DFT results

trigonal Sn2S3Se (space group P3m1), under biaxial strain of +1% in the (0001) plane; rev-vdW-DF2; orientationally averaged effective hole mass (harmonic average) 0.464 mₑ; E_strain 2.020 meV/atom; half-trace of the in-plane stress tensor (compression negative) 1.331 GPa
tetragonal MgCdSc8Zr2 (space group I4/mmm), under biaxial strain of +0.8% in the (110) plane; LDA; D(E) averaged from about 0.4 eV below to about 0.4 eV above E_F 1.486 states/eV per atom
tetragonal Ga2SnTe (space group I-42d); r²SCAN+SOC (remark: doubtful: it includes the strain energy of another functional's geometry); ΔE_f -0.2 eV per atom
hexagonal Sm8CoGa3 (space group P63mc); r²SCAN; Ga 4p orbital occupancy per atom 2.4; VBM-referenced center of mass of the occupied Ga 4p partial DOS -1.65 eV
rhombohedral MnP2S6 (space group R3); r²SCAN+rVV10; conduction-band effective mass parallel to the ab plane 1.6 mₑ; c-axis electron effective mass 7.5 mₑ
orthorhombic CO2 (space group Pbcn), pressure: 1.5 GPa; TASK (remark: doubtful); orientationally averaged effective hole mass (harmonic average) 3.192 mₑ
Y2Mo3O12 (space group Pba2); r²SCAN; upper bound on the polarization switching barrier 63.3 meV/atom; upper bound on the polar well depth 36.0 meV/atom; energy difference ΔE (non-polar reference minus polar structure) 36.0 meV/atom
RaIn4S7 (space group Pc); HSE06; computed band gap 2.7 eV
orthorhombic Cs2WO4 (space group Pnma); r²SCAN; magnetic moment per atom 0.0 μ_B/atom
Mn3Al2Si (space group Cmmm); r²SCAN (remark: doubtful: it relaxed to a cell whose proportions differ from the given one's by over 8%); D(E) averaged from about 0.2 eV below to about 0.2 eV above E_F 0.419 states/eV per atom; spin polarization ratio near the Fermi energy -33.14 %; maximum atom-resolved spin moment 2.658 Bohr magnetons; atomic orbital magnetic moment (most magnetic element) 0.017 Bohr magnetons
SrAsH (space group P21/m); r²SCAN; energy above the convex hull 0.0 meV/atom; E_coh 3.21 eV per atom; crystallographic density D_x 4.04 g/cc
rhombohedral CaHgGa2Br8 (space group R-3); r²SCAN+SOC; spin splitting of the valence band 0.00 meV; spin-splitting parameter α of the valence band 0.00 eV Å; conduction band spin-splitting energy 0.00 meV; conduction-band spin-splitting coefficient α 0.00 eV Å
triclinic FrAs2S4 (space group P-1); r²SCAN+rVV10; As 4s orbital occupancy per atom 1.8; VBM-referenced center of mass of the occupied As 4s partial DOS -10.08 eV; As 4p orbital occupancy per atom 2.7; S 3p orbital occupancy per atom 4.5; VBM-referenced center of mass of the occupied S 3p partial DOS -2.49 eV
tetragonal CuB2O4 (space group I-42d); r²SCANh; band gap calculated with the r2SCANh hybrid functional 2.93 eV; difference between the direct and fundamental band gaps (r2SCANh) 0.01 eV [experiment: band gap 4.0 eV (tetragonal, single crystal, optical absorption)]
tetragonal Mg2TaPd3 (space group P4/mmm); HSE06; atomic volume 16 Å³ per atom
tetragonal Co2TeO6 (space group P42/mnm), at T = 600 K; r²SCAN+U; lattice thermal conductivity κ_L 17 W/(m·K); lattice thermal conductivity κ_l in the absence of isotopic disorder 18 W/(m·K); lattice thermal conductivity at a crystallite size of 100 nm 12 W/(m·K); lattice component of thermal diffusivity 4.5 mm²/s; ρc_v 3.86 MJ/(m³ K); anharmonic phonon linewidth as a percentage of phonon frequency (weighted by heat capacity) 1.2
In0.875Ga0.125P/CdS on In0.875Ga0.125P(110); HSE06+SOC; ΔE_v (In0.875Ga0.125P relative to CdS) 0.904 eV; computed E_g(In0.875Ga0.125P) 1.444 eV; computed E_g(CdS) 2.105 eV
Zr2Ir2BiSb (space group Pm); r²SCAN; band gap pressure coefficient 54.8 meV/GPa; computed slope of E_g versus the natural logarithm of volume -8.42 eV; computed derivative of the smallest direct gap with respect to ln V -8.42 eV; bulk modulus of elasticity 154 GPa
L21 AgAuZn2(110); r²SCAN; surface energy γ 0.9 J m⁻²
Y10Mn13C18 (space group I-43m); r²SCAN; root-mean-square displacement of Y along one axis at 298 K 0.061 angstrom; root-mean-square displacement of Mn along one axis at 298 K 0.062 angstrom; root-mean-square displacement of C along one axis at 298 K 0.070 angstrom
monoclinic BaCaGeS4 (space group P21/m), uniaxial strain ∥ [100]: -1%; evGW0@PBEsol; computed band gap 4.1 eV
weberite-type Ag2ZnFeF7; r²SCAN+U; average iron spin moment with its induced spin polarisation included 5 Bohr magnetons
monoclinic Ba2Sr8Mg (space group C2/m); r²SCAN; energy above the convex hull 44 meV/atom; E_coh 1.81 eV per atom; crystallographic density D_x 2.78 g/cc
monoclinic LiMgAl3H12 (space group P21/c); r²SCAN; EFG tensor eigenvalue V_zz for Li 0.045 ×10²¹ V/m²; Li quadrupolar asymmetry parameter η_Q 0.54; abs(C_Q) for Li 0.044 MHz; max. NQR freq. (Li) 0.023 MHz; EFG tensor eigenvalue V_zz for Mg 0.21 ×10²¹ V/m²; Mg quadrupolar asymmetry parameter η_Q 0.12
tetragonal SrPbS2 (space group P4/mmm); r²SCAN+rVV10; electron effective mass m* 0.20 mₑ
tetragonal NdAsO4 (space group I41/a), at T = 600 K; r²SCAN; phonon frequency below which 50% of the heat is carried for a grain size of 100 nm 84 1/cm; phonon frequency below which 90% of the heat is carried for a grain size of 100 nm 243 1/cm
GdNi2P2 (space group I4/mmm), -1.6% uniaxial strain along [100]; PBEsol+SOC; magnetic moment per atom 1.4 μ_B/atom
orthorhombic V3Cu (space group Cmmm), pressure: 20 GPa; HSEsol (remark: without LO-TO splitting); maximum zone-center phonon frequency (no LO-TO splitting) 316 1/cm
orthorhombic Mg6InGa5 (space group Immm); r²SCAN; computed band gap 0.0 eV
CaZnGe (space group P63/mmc), dilute As solute; r²SCAN (remark: it replaces Ge; with a chemical potential of -1.14 eV for the replaced atom); solution energy E_sol (elemental solute reference) -1.67 eV
orthorhombic CaAg6Sn6 (space group Immm); r²SCAN; avg. Bader charge (Ca) 1.38 e; avg. Bader charge (Ag) -0.20 e; avg. Bader charge (Sn) -0.03 e
ZnGa2S4 (space group P-42m), S vacancy, in the growth that favours it most; r²SCAN with HSE06 band edges; charge-state +2 formation energy (E_F at the VB maximum) -0.51 eV; charge-state +1 formation energy (E_F at the VB maximum) 1.00 eV; charge-state 0 formation energy (E_F at the VB maximum) 1.88 eV; charge-state -1 formation energy (E_F at the VB maximum) 4.57 eV; charge-state -2 formation energy (E_F at the VB maximum) 7.29 eV